Sb2Se2Te in R-3m, #166, -1% uniaxial strain parallel to [0001] by r2SCANh -> calculated Eg (direct) 0.612 eV
Ga2AlN3 in P31m, #157 by hybrid DFT (HSE06) -> calculated Eg (direct) 3.925 eV; vs observed: Ga2AlN3 (alloy, P63mc): band gap = 4.09 eV (film, photoluminescence peak)
SrSiO3 in Pm-3m, -2.4% uniaxial strain along [110] by GLLB-SC -> calculated Eg (direct) 6.633 eV
WMo2S6, two-dimensional crystal by GW (G₀W₀@r2SCAN) -> calculated Eg (direct) 2.644 eV
C22H12N2O2S in P-1, #2, pressure: 2 GPa by SCC-DFTB+LJ (tight binding) -> calculated Eg (direct) 1.482 eV
ordered Mg0.5Hg0.5Se in Pmn2_1, #31 by hybrid DFT (HSE06) -> calculated Eg (direct) 1.332 eV
C13H16Ru in P2_12_12_1, #19 by vdW-DF-cx -> calculated Eg (direct) 3.201 eV
C30H36Br2N2O4 in P-1, #2, pressure: 1 GPa by HSE06+D3(BJ) -> calculated Eg (direct) 2.620 eV
Li2ScTlS2Se2 in P1, #1 by evGW0@r2SCAN -> calculated Eg (direct) 3.523 eV
Cd4MgZnSe5Te in Cm, -3% biaxial strain in the (001) plane by r2SCAN0+SOC -> calculated Eg (direct) 2.391 eV, ΔE vs. the undeformed cell 11.47 meV/atom, mean in-plane stress (negative in compression) -2.227 GPa
MgSi2O5 in Cmcm, #63 by SG4 -> calculated Eg (direct) 4.929 eV
AgAlS2 in R-3m, #166, -3.6% uniaxial strain parallel to [1-100] by hybrid DFT (HSE06) -> calculated Eg (direct) 2.989 eV, ΔE vs. the undeformed cell 7.912 meV/atom, σ (uniaxial, tension positive) -3.300 GPa; vs observed: unstrained AgAlS2 (I-42d): band gap = 3.13 eV (single crystal, room-temperature gap)
In2Si2P3Br3, sheet, on the lattice of Al2Si2P3Br3 by hybrid DFT (HSE06) -> calculated Eg (direct) 2.170 eV
HfTi2O6 in P-31m, #162 by TASK -> calculated Eg (direct) 3.756 eV
AuBiS2 in R-3m, #166, ε_biax = -0.75% in the (0001) plane by GW (G₀W₀@HSE06) -> calculated Eg (direct) 2.378 eV
chalcopyrite ZnSnN2 by hybrid DFT (HSE06) -> calculated Eg (direct) 1.180 eV